{"compound": "Cs2ReBr4Cl2", "space_group": "C2/m", "method": "DFT-HSE06", "computed band-gap energy [eV]": 2.89}
{"compound": "Sr2CoScPO3", "space_group": "P4/nmm", "method": "DFT-r2SCAN", "root-mean-square displacement of strontium along the c axis at 298 K [Å]": 0.079, "u_rms of Sr perpendicular to c at 298 K [Å]": 0.091, "root-mean-square displacement of cobalt along the c axis at 298 K [Å]": 0.078, "u_rms of Co perpendicular to c at 298 K [Å]": 0.073, "root-mean-square displacement of scandium along the c axis at 298 K [Å]": 0.078, "u_rms of Sc perpendicular to c at 298 K [Å]": 0.062}
{"compound": "Ba2ZnS3", "space_group": "Pnma", "method": "GW (G0W0@r2SCAN)", "computed band-gap energy [eV]": 3.26, "expt.": "band gap 3.18 eV (powder, optical absorption spectrum)"}
{"compound": "La6PtZn5", "space_group": "Cmmm", "method": "DFT-r2SCAN", "N(E_F) including spin-orbit coupling [per eV per atom]": 0.75, "cohesive energy with SOC [eV/atom]": 3.43}
{"compound": "ordered inverse spinel zinc orthotitanate", "system": "Ti-site Nb (Nb_Ti)", "method": "r2SCAN with HSE06 band edges", "remark": "further charges may be stable", "E_ZPL (hole capture, initial charge 0) [eV]": 3.52, "reorganisation energy λ for hole capture by a centre of charge 0 [eV]": 0.88, "mean energy of the phonons coupled to hole capture by a centre of charge 0 [meV]": 65, "lower limit on the Huang–Rhys factor for hole capture by a center of charge 0": 13.6, "classical hole capture barrier (q = 0) [eV]": 1.99, "PL band maximum ħω_max for radiative capture of a VBM hole in charge state 0 [eV]": 2.65}
{"compound": "SnO(SO4)", "space_group": "C2/c", "method": "DFT-r2SCAN", "electron Fröhlich coupling constant": 2.77, "conduction-band polaron binding energy [meV]": 166, "electron-polaron mass m_pol [m₀]": 1.1, "mean LO phonon frequency ω_LO [meV]": 58}
{"compound": "NaAcF4", "space_group": "P4/mmm", "method": "DFT-r2SCAN", "EFG tensor eigenvalue V_zz for Na [×10²¹ V/m²]": 0.26, "η of the EFG at Na": 0.00, "absolute value of the nuclear quadrupole coupling constant of sodium [MHz]": 0.643, "max. NQR freq. (Na) [MHz]": 0.321, "EFG tensor eigenvalue V_zz for Ac [×10²¹ V/m²]": 5.94, "η of the EFG at Ac": 0.00}
{"compound": "Zn(H2PO2)2·H2O", "space_group": "P21/c", "method": "DFT-r2SCAN", "ΔE(VB1–VB2) [eV]": 0.00}
{"compound": "ZnIn2Te3S", "space_group": "P1", "method": "r2SCAN+rVV10 and r2SCAN", "maximum longitudinal piezoelectric modulus e [C/m²]": 0.24, "maximum longitudinal piezoelectric strain coefficient [pC/N]": 5.9, "largest shear piezoelectric strain coefficient [pC/N]": 10.4, "magnitude of the hydrostatic piezoelectric coefficient d_h [pC/N]": 0.2, "longitudinal g_max [mV m/N]": 57.2, "highest electromechanical coupling constant K² (thickness mode) [%]": 0.8}
{"compound": "AgNiAuF6", "space_group": "P-31c", "method": "r2SCAN+U", "computed band-gap energy [eV]": 0.63}
{"compound": "KAgPuCl5", "space_group": "C2/c", "method": "r2SCAN+U", "atomic volume [Å3/atom]": 31.6}
{"compound": "V2WMo3", "space_group": "Cmmm", "method": "DFT-r2SCAN", "N(E_F) including spin-orbit coupling [per eV per atom]": 0.48}
{"compound": "Pm-3m YMg(110) on P-3m1 Ge2Sb2Te5(0001)", "method": "r2SCAN+rVV10", "d_min (film–substrate) [Å]": 2.62, "interface dipole [eV]": -0.46}
{"compound": "Y2ZnSe4", "space_group": "Fd-3m", "method": "r2SCAN+rVV10", "Y-projected ⟨ω_ph⟩ [cm⁻¹]": 146, "Zn-projected ⟨ω_ph⟩ [cm⁻¹]": 128, "Se-projected ⟨ω_ph⟩ [cm⁻¹]": 139}
{"compound": "K4La3PuO8", "space_group": "R-3m", "method": "DFT-r2SCAN", "distance to the convex hull [meV/atom]": 2, "cohesive energy E_c [eV/atom]": 5.40, "density ρ [g/cm^3]": 5.37, "ΔE_f with SOC [eV/atom]": -2.823}
{"compound": "ScCu2Al3", "space_group": "P6/mmm", "method": "DFT-r2SCAN", "density of states N(E) averaged over approximately E_F ± 0.4 eV [states/eV per atom]": 0.280}
{"compound": "Ba5PdAu2N", "space_group": "Cmc21", "method": "DFT-r2SCAN", "Ba 5d partial density of states at the Fermi level per eV per Ba atom": 0.64, "Pd 4d partial density of states at the Fermi level per eV per Pd atom": 0.059, "Au 5d partial density of states at the Fermi level per eV per Au atom": 0.026, "N 2p partial density of states at the Fermi level per eV per N atom": 0.16}
{"compound": "ZrW2O8 (zirconium tungstate)", "space_group": "C2/m", "method": "DFT-PBEsol", "average high-frequency dielectric constant": 3.958, "threshold energy for strong absorption (10 per micrometer) [eV]": 3.483, "R(589 nm) [%]": 14.79, "n at 589 nm": 2.250, "extinction coefficient at 589 nm": 0.000, "n at 193 nm": 2.047}
{"compound": "Na2PtCl2F4", "space_group": "C2/m", "method": "DFT-r2SCAN", "hole effective mass at 25° from the normal to the ab plane [m₀]": 0.85, "hole mass along the b-axis [m₀]": 3.4}
{"compound": "Pb2Si7Ge", "space_group": "Cm", "method": "PET-OMAD-S (machine-learned potential)", "atomic volume [Å3/atom]": 23.5}
{"compound": "AgP15", "space_group": "P-1", "system": "C on P's site, site 2i at 0.12 0.65 0.64", "method": "r2SCAN+rVV10 with HSE06 band edges", "ZPL position for electron capture by a center of charge 0 [eV]": 1.04, "reorganization energy for electron capture by the q = 0 defect [eV]": 0.16, "average phonon energy for electron capture in charge state 0 [meV]": 34, "lower bound on the Huang–Rhys factor S for electron capture in charge state 0": 4.7, "classical barrier for nonradiative electron capture in the 0 charge state [eV]": 1.22, "E_em (radiative e⁻ capture, initial charge 0) [eV]": 0.88}
{"compound": "Ca5Ga6O14", "space_group": "Cmc21", "system": "Ga vacancy, site 8b at 0.24 0.1 0.27, in the growth that favours it most", "method": "r2SCAN with HSE06 band edges", "formation energy at the VBM for charge state +3 [eV]": 2.38, "formation energy at the VBM for charge state +2 [eV]": 2.58, "formation energy at the VBM for charge state +1 [eV]": 3.73, "formation energy at the VBM for charge state 0 [eV]": 5.05, "formation energy at the VBM for charge state -1 [eV]": 6.82, "formation energy at the VBM for charge state -2 [eV]": 9.20}
{"compound": "Pm2TbHoN4", "space_group": "P2/m", "method": "r2SCAN shifted to the HSE06 gap", "long-wavelength refractive index": 3.42, "high-frequency dielectric constant": 11.7, "n at 589 nm": 2.79, "birefringence in the long-wavelength limit": 0.031, "birefringence Δn at 589 nm": 0.015, "energy at which direct absorption first reaches 1 per micrometre [eV]": 0.87}
{"compound": "K2CdPb", "space_group": "Cmcm", "method": "DFT-r2SCAN", "high-frequency dielectric constant": 13.2, "phonon contribution to the static permittivity": 5.10, "n": 3.64, "birefringence": 0.611, "reflectance in the transparent region below the gap": 0.323, "electronic polarizability [Å³ per formula unit]": 29.7}
{"compound": "AuGaTe2", "space_group": "I-42d", "method": "r2SCAN+rVV10", "rigidity modulus [GPa]": 20.9, "E-modulus [GPa]": 55.9, "ν": 0.34, "density ρ [g/cm^3]": 7.32, "hydrostatic bulk modulus [GPa]": 56.8, "universal anisotropy index A^U": 0.86}
{"compound": "AgCdGaTe3", "space_group": "Cm", "method": "HSE06 + SOC", "undoped conductivity σ divided by scattering time τ at 300 K [×10¹⁸ per Ω m s]": 5.1e-06, "undoped conductivity σ divided by scattering time τ at 600 K [×10¹⁸ per Ω m s]": 0.0063, "undoped conductivity σ divided by scattering time τ at 900 K [×10¹⁸ per Ω m s]": 0.090}
{"compound": "tetragonal ZrO2(001) covered by Hf3Si2(100)", "method": "r2SCAN+rVV10", "remark": "this method failed a lab check: work of separation", "interface separation energy [J m-2]": 2.19}
{"compound": "ScHfTaO6", "space_group": "P-31c", "system": "-1.5% biaxial strain in the (0001) plane", "method": "DFT-HSE06", "computed minimum direct energy gap [eV]": 5.464, "E(ε) − E(0) [meV/atom]": 6.947, "mean biaxial stress (tension positive) [GPa]": -6.444}
{"compound": "Li3Sc3GeS8", "space_group": "R-3m", "method": "DFT-r2SCAN", "absolute value of the nuclear quadrupole coupling constant of scandium [MHz]": 5.80, "max. NQR freq. (Sc) [MHz]": 1.24, "EFG tensor eigenvalue V_zz for Ge [×10²¹ V/m²]": -1.59, "η of the EFG at Ge": 0.00, "absolute value of the nuclear quadrupole coupling constant of germanium [MHz]": 7.55, "max. NQR freq. (Ge) [MHz]": 1.26}
{"compound": "CaNb2O3(PO4)2", "space_group": "C2/c", "method": "DFT-r2SCAN", "hole mass 42° off the a-axis [m₀]": 3.0, "hole effective mass at 42° from the normal to the ab plane [m₀]": 6.0, "hole mass along the b-axis [m₀]": 11}
{"compound": "Mg2Pt3Si", "space_group": "R-3m", "method": "DFT-r2SCAN", "remark": "metallic, and in good metals electrons carry most of the heat", "B/G": 2.27, "P-wave velocity V_P [km/s]": 4.81, "shear-wave speed c_s [km/s]": 2.53, "average elastic wave velocity v_m [km/s]": 2.83, "Debye temperature [K]": 335, "minimal lattice thermal conductivity (k_min) [W m⁻¹ K⁻¹]": 0.86}
{"compound": "Bi2Mo3O12 (dibismuth trimolybdenum dodecaoxide)", "space_group": "P21/c", "method": "DFT-r2SCAN", "stiffness matrix element C46 [GPa]": -0.6}